DFT results

| crystal | space group | case | theory | remark | result | measured |
|---|---|---|---|---|---|---|
| (11-20) rhombohedral Al1 Ga1 Sb2 surface | #160 | thickness t = 4.3 Å | DFT (PBEsol) | - | surface EA 3.8 eV | - |
| zirconium dibromide | - | two-dimensional (2D) nanosheet | DFT (PBEsol) | - | EA 3.7 eV | - |
| potassium yttrium tetrafluoride | - | thin film exposing the (11-20) face, slab thickness of about 8 Å, surface indexed in the ordered cell | HSE06@PBE | - | EA 1.0 eV | - |
| zinc(II) sulfide | - | thin film exposing the (10-10) face, approximately 13 Å thick | DFT (r2SCAN) | - | EA 3.6 eV | - |
| 3R-molybdenum ditelluride | #160 | two-dimensional (2D) nanosheet, N = 2 layers | HSE06@PBE | doubtful | surface EA 3.4 eV | MoTe2 (P63/mmc): surface electron affinity = 4.14 eV (film, 5.6 nm, UPS valence edge combined with the Tauc gap) |
| (100) tetragonal zirconium titanate surface | #119 | thickness t = 7.8 Å | DFT (PBEsol) | - | surface EA 3.9 eV | - |
| (100) orthorhombic Cu2 O3 Sr1 surface | #65 | thickness t = 3.9 Å | WC | - | surface EA 4.5 eV | - |
| MgO | Fm-3m | (110) surface, 9.0 Å film | PBEsol+D3(BJ) | - | surface EA 2.3 eV | MgO (Fm-3m): surface electron affinity = 0.85 eV |